DFT results

We ran DFT-r2SCAN on tetragonal MoRh2Cu (space group I4/mmm) and found that its volume is 14 Å³/atom.
When tetragonal Pt4Pd3In (space group I4/mmm) is calculated with DFT-PBEsol, the volume is 15 Å³/atom.
We ran DFT-HSE06 on Mn2Ag5Ga (space group P2/m) and found that its volume is 17 Å³/atom.
When tetragonal Ca5Au2In (space group I4/mcm) is calculated with DFT-r2SCAN, the volume is 29 Å³/atom.
When trigonal In2GaN2As (space group P3m1) is calculated with MS-B86bl, the volume is 18 Å³/atom.
When hexagonal Nb4AlGeC2 (space group P-6m2) is calculated with DFT-HSE06, the volume is 14 Å³/atom.
We ran DFT-r2SCAN on tetragonal NdInO (space group P4/nmm) and found that its volume is 23 Å³/atom.
We ran DFT-r2SCAN on tetragonal La2Cu4AuGa3 (space group P-4m2) and found that its volume is 19 Å³/atom.
When rhombohedral Ca2YSbO6 (space group R3) is calculated with DFT-r2SCAN, the volume is 13 Å³/atom.
We ran PET-OMat-S (machine-learned potential) on rhombohedral ordered CdS0.4Se0.6 (space group R3m) and found that its volume is 28 Å³/atom.
When trigonal BiPdSbO6 (space group P312) is calculated with DFT-r2SCAN, the volume is 13 Å³/atom.
We ran r²SCAN+rVV10 on rhombohedral Sb4Te3 (space group R-3m) and found that its volume is 32 Å³/atom. In the lab, it shows a volume of 31.50 Å³/atom (293 K, diffraction).
We ran DFT-r2SCAN on trigonal ordered ScSe0.75S0.25 (space group P-3m1) and found that its volume is 20 Å³/atom.
When trigonal BiGaTeO6 (space group P312) is calculated with DFT-r2SCAN, the volume is 13 Å³/atom.
We ran r²SCANh on monoclinic CuAgGa2Br8 (space group C2) and found that its volume is 32 Å³/atom.
When trigonal CeAuSiH (space group P-3m1) is calculated with DFT-r2SCAN, the volume is 17 Å³/atom.